Simulation summary

cubic Al<sub>4</sub>N<sub>3</sub>P (space group #215) by DFT (LDA) → average volume per atom 12.4 Å3/atom
triclinic yttrium pentaphosphate (space group #1) by DFT-r2SCAN → average volume per atom 12.7 Å3/atom; vs experiment: YP5O14 (Pnma): volume = 12.38 Å³/atom (296 K, diffraction)
tetragonal Sr<sub>2</sub>NaLaIr (space group #123) by DFT-PBEsol → average volume per atom 38.9 Å3/atom
tetragonal aluminium phosphide (space group #87), 1 GPa by SOGGA → average volume per atom 15.7 Å3/atom
tetragonal TiTaNb<sub>2</sub>Ge<sub>2</sub> (space group #99) by DFT-PBEsol → average volume per atom 16.7 Å3/atom
Ta5Cr (space group P-3m1) by DFT-PBEsol → average volume per atom 16.6 Å3/atom
monoclinic Ga<sub>3</sub>Al<sub>2</sub>N<sub>3</sub>As<sub>2</sub> (space group #8) by DFT-PBEsol → average volume per atom 14.8 Å3/atom
monoclinic ThRuSi<sub>2</sub> (space group #11) by DFT-r2SCAN → average volume per atom 18.6 Å3/atom